According to r²SCAN, PdGa₂ in Cmce has an unscreened Drude plasma energy of 6.46 eV, a smallest principal Drude plasma energy ħω_p of 4.75 eV, a lowest volume plasmon energy Ep of 14.40 eV, a quasi-static Q_LSPR (−ε1/ε2) at 633 nm of 0.85, an opaque-surface solar absorptance α_sol of 28 % and a VLT (10 nm film) of 30 %.
According to r²SCAN, Sc₃NiRh₂ in P4/mmm has a worst-axis resistivity scaling figure of merit ρ0 × λ of 18.0 ×10⁻¹⁶ Ω m².
Experiment gives SnO2 (rutile, P42/mnm) a surface ionisation energy of 8.5 eV. According to r2SCAN+D3(BJ), the (1 0 0) surface of tin dioxide (SnO₂) in Pnma (thickness t = 9.2 Å) has a VBM depth below vacuum of 7.22 eV.
According to r2SCAN+rVV10 with HSE06 band edges, InGaO₃(0001) on top of BAs(111)B has a valence band offset ΔEv (positive if lower in BAs) of -3.77 eV and a conduction band offset ΔEc (positive if lower in BAs) of -2.22 eV.
According to r²SCAN, TiTaMn in Imma has a density of states at the Fermi level of 0.54 per eV per atom.
At the PBEsol level, Al₂TaNbS₈ in Immm shows an E_f of -0.90 eV per atom.
At the r2SCAN+rVV10 and r2SCAN level, gallium(III) telluride (Ga₂Te₃) in Cc shows a maximum thickness-shear-mode (TSM) coupling coefficient k² of 0.4 %, a largest thin-film piezoelectric coefficient e31,f of 0.13 C/m2 and a largest piezoelectric energy harvesting (PEH) figure of merit of 0.15 GPa.
According to r²SCAN, the (001) surface of Mg3HfIr4 in P4/mmm has a γ_surf of 2.15 J/m².
According to r2SCAN with HSE06 band edges, Mg replacing Nd (MgNd) in Ba₂NdSbO₆ in R-3 (remark: further charges may be stable; 4f levels left out) has an E(-1/0) - E_VBM of 0.97 eV and an E_CBM - E(-1/0) of 4.76 eV.
Measurements on UGa2 (P6/mmm) find a volume of 20.52 Å³/atom (diffraction). According to r²SCAN, UGa₂ in P6/mmm (remark: doubtful: the cell's symmetry or starting geometry may have kept it from a lower structure) has a mean atomic volume of 19.0 Å³/atom.
At the r²SCAN level, rocksalt zirconium monoboride in Fm-3m (without spin polarization) shows an E_f of -0.44 eV per atom.
According to PBEsol+DMFT, MnHgCl₂ in C2/m (biaxially strained by +2.4% in the (010) plane) has a largest long-lived d-shell local moment in the paramagnetic state of 4.858 μB and a max. instantaneous d moment of 4.872 μB.
At the r2SCAN with HSE06's shift level, amorphous Nb83Ta17 oxide (remark: a learned potential made the glass) shows a calculated optical band gap (Tauc) of 4.15 eV.
According to PET-OMat-S+D3(BJ) (machine-learned potential), CsCaIrH₆ in F-43m (remark: without LO-TO splitting) has a highest phonon wavenumber at q = 0 (without LO–TO splitting) of 1991 1/cm.
At the r2SCAN+rVV10 level, the Te₂O₅(100)/BaMg₂As₂(0001) interface shows an ideal work of separation (W_sep) of 2.38 J/m², a shortest distance across the interface of 1.91 Å and an interfacial dipole of 2.40 eV.
According to r2SCAN shifted to the HSE06 gap, YNbIr2Sb2 in Pmn21 has a long-wavelength index of refraction of 3.86, an electronic contribution to the dielectric constant of 14.9, a refractive index at 589 nm of 5.07, a Δn (long-wavelength limit) of 0.051, a double refraction for 589 nm light of 0.118 and a direct absorption edge (α = 1 μm⁻¹) of 2.02 eV.
When SrCr2As2 (I4/mmm) is measured, the Debye temperature is 256 K (calorimetric, T^3 term of the heat capacity). According to r²SCAN, SrCr2As2 in I4/mmm has a max. phonon frequency of 263 1/cm, a centroid of the phonon DOS of 156 1/cm, a Debye temperature from the mean lattice vibrational frequency of 300 K, a maximum phonon gap of 0 1/cm, a zero-point energy of 29.1 meV atom⁻¹ and a constant-volume specific heat capacity at 298 K of 0.345 J/g·K.
According to HISS+SOC, PbCd₄S₃Se₂ in C2/m has a calculated minimum vertical band gap of 2.118 eV.
According to r²SCAN, Mg₃Pd₄Ga₂ in P-3m1 has an interband part of Im ε(ω) at a photon energy of 0.5 eV of 73, an interband part of Im ε(ω) at a photon energy of 0.75 eV of 31, an interband part of Im ε(ω) at a photon energy of 1 eV of 14, an interband part of Im ε(ω) at a photon energy of 1.25 eV of 7.5, an interband part of Im ε(ω) at a photon energy of 1.5 eV of 5.2 and an interband part of Im ε(ω) at a photon energy of 2 eV of 5.4.
At the r2SCAN+rVV10 level, P63/mmc Ho(10-10) on Amm2 BaTiO3(100) shows a shortest distance across the interface of 2.29 Å and an interfacial dipole of -0.60 eV.
According to LDA, MnCoSn₂ in P6/mmm (collinear up-up-down state) has a net magnetization of 0.09 μB per atom.
According to r2SCAN with HSE06 band edges, Zn replacing Cu (ZnCu) in Cu₂MgSiSeS₃ in Cm has a N_unpaired (q = +1) of 0.00, a N_unpaired (q = 0) of 1 and a N_unpaired (q = -1) of 0.00.
At the r2SCAN+rVV10 level, Y₆SnSi₂Te₃ in C2/m shows a C44 of 63.3 GPa, a C55 of 35.3 GPa, a C66 of 29.4 GPa, a C15 of 14.4 GPa, a C25 of -7.1 GPa and a C35 of -7.6 GPa.
According to r2SCAN with HSE06 band edges, As replacing Ge (AsGe) in GeTa₂O₆ in Cc (under the most favorable growth conditions for the defect) has a formation energy at the VBM for charge state +1 of -0.88 eV, a formation energy at the VBM for charge state 0 of 2.04 eV and a formation energy at the VBM for charge state -1 of 5.02 eV.